{"compound": "SrCa2NBi", "space_group": "P4/mmm", "method": "GGA-PBEsol", "remark": "doubtful: the gap is so narrow that the bands may be crossed or inverted", "theoretical band gap [eV]": 0.08}
{"compound": "TiLi4GeO6", "space_group": "Cm", "method": "DD-r²SCANH with spin-orbit coupling", "theoretical band gap [eV]": 7.87}
{"compound": "Au", "space_group": "Fm-3m", "system": "+1% biaxial strain in the (001) plane", "method": "GGA-PBEsol", "theoretical band gap [eV]": 0.00, "experiment": "unstrained Au (Fm-3m): band gap = 0 eV (a metal, no gap)"}
{"compound": "LiBiPd2O4", "space_group": "P4/nmm", "method": "r²SCAN", "theoretical band gap [eV]": 0.60}
{"compound": "TaLuSr2O6", "space_group": "C2/m", "method": "HSE", "theoretical band gap [eV]": 5.43}
{"compound": "InNaSe2", "space_group": "R-3m", "method": "r²SCAN+rVV10", "theoretical band gap [eV]": 1.47}
{"compound": "K3AsS4", "space_group": "I-43m", "method": "HSEsol", "theoretical band gap [eV]": 3.23}
{"compound": "MoSeTe", "space_group": "R3m", "method": "PBE0@PBE", "theoretical band gap [eV]": 1.57}
{"compound": "rock-salt BaSe", "space_group": "Fm-3m", "method": "GGA-PBE", "theoretical band gap [eV]": 1.96, "experiment": "band gap = 3.58 eV"}
{"compound": "BiNaCs4Se", "space_group": "R3m", "method": "HSE", "theoretical band gap [eV]": 0.95}
{"compound": "PtNaCs2H5", "space_group": "P4/mmm", "method": "HSE", "theoretical band gap [eV]": 2.56}
{"compound": "TiSr2GeO6", "space_group": "P4/mmm", "method": "HSE", "theoretical band gap [eV]": 4.10}
{"compound": "InAlPAs", "space_group": "P3m1", "method": "GW (G0W0 from PBEsol)", "theoretical band gap [eV]": 1.90}
{"compound": "Ga3Ti", "space_group": "P4/mmm", "system": "with the lattice vectors of TiAl3", "method": "PBEsol+SOC", "theoretical band gap [eV]": 0.00, "experiment": "unstrained Ga3Ti (tetragonal, I4/mmm): band gap = 0 eV (a metal, no gap)"}
{"compound": "scheelite-type SrMoO4", "space_group": "I41/a", "method": "HSE", "theoretical band gap [eV]": 5.25}
{"compound": "γ'-MoC", "space_group": "P63/mmc", "method": "LDA (VWN)", "theoretical band gap [eV]": 0.00, "experiment": "MoC (NaCl type, Fm-3m): band gap = 0 eV (a metal, no gap)"}
{"compound": "AlBP2", "space_group": "R3m", "system": "-0.5% (11-20) biaxial strain", "method": "GGA-PBEsol", "theoretical band gap [eV]": 0.30}
{"compound": "tetragonal Na3SbS4", "space_group": "P-421c", "method": "G0W0 with spin-orbit coupling", "theoretical band gap [eV]": 3.86}
{"compound": "AlB2-type TiB2", "space_group": "P6/mmm", "system": "+2.4% uniaxial strain along [1-100]", "method": "GGA-PBEsol", "theoretical band gap [eV]": 0.00, "experiment": "unstrained TiB2 (P6/mmm): band gap = 0 eV (a metal, no gap)"}
{"compound": "Al3AsSb2", "space_group": "P3m1", "system": "uniaxial strain ∥ [0001]: -1.5%", "method": "GW (G0W0 from LDA)", "theoretical band gap [eV]": 0.77}
{"compound": "KN3", "space_group": "C2/m", "method": "r²SCAN", "theoretical band gap [eV]": 4.69}
{"compound": "rock-salt NaF", "space_group": "Fm-3m", "method": "an optimally tuned hybrid", "theoretical band gap [eV]": 12.37, "experiment": "band gap = 11.6 eV (NaCl structure)"}
{"compound": "W2LuNaO8", "space_group": "P2", "method": "HSE", "theoretical band gap [eV]": 4.88}
{"compound": "B1 BaS", "system": "+0.75% (111) biaxial strain", "method": "GW (G0W0 from PBE)", "theoretical band gap [eV]": 3.44, "experiment": "unstrained BaS (rock salt, Fm-3m): band gap = 3.78 eV (indirect)"}
{"compound": "WPb2BaO6", "space_group": "R-3", "method": "HSEsol", "theoretical band gap [eV]": 3.34}
{"compound": "BeB2F8", "space_group": "I-42d", "method": "r²SCAN", "theoretical band gap [eV]": 9.44}
{"compound": "TiCaRb2O4", "space_group": "I-4", "method": "r²SCAN", "theoretical band gap [eV]": 4.21}
{"compound": "RuLaC2", "space_group": "Cmcm", "method": "r²SCAN", "theoretical band gap [eV]": 0.00}
{"compound": "AlIn2SbAs2", "space_group": "P3m1", "method": "r²SCAN", "theoretical band gap [eV]": 0.00}
{"compound": "α-GeSe", "method": "optB86b-vdW", "theoretical band gap [eV]": 0.63, "experiment": "band gap = 1.2 eV (optical)"}
{"compound": "Tl4SeCl2", "space_group": "I-42d", "method": "DD-r²SCANH with spin-orbit coupling", "theoretical band gap [eV]": 1.74}
{"compound": "LiKS", "space_group": "P4/nmm", "method": "SCAN", "theoretical band gap [eV]": 3.75}